DFT results

1. perovskite NaOsO3: BEEF-vdW K0 154 GPa [experiment: bulk modulus 152 GPa (orthorhombic perovskite, synchrotron XRD compression to 41 GPa)]